r²SCAN predicts that the random-alloy phase of Ni0.25Pt0.75Ge (Pnma) has a mean atomic volume of 16 Å^3/atom.
r2SCAN+rVV10 gives In2Se3 (Imm2) a formation energy of -0.7 eV atom⁻¹. In the lab, In2Se3 (R3m) shows a formation enthalpy of -275.8 kJ/mol (recommended value from an assessment of experiments).
HSE06 gives a Va_{Mg} center in orthorhombic HgMg3S4 (Pmn2_1) (4b (0.25, 0.67, 0.0)) (remark: further charges may be stable) an E(0/2+) - E_VBM of 1.26 eV and an E_CBM - E(0/2+) of 1.96 eV.
LDA gives rhombohedral NiRu3Ti2 (R-3m) a formation energy of -0.2 eV atom⁻¹.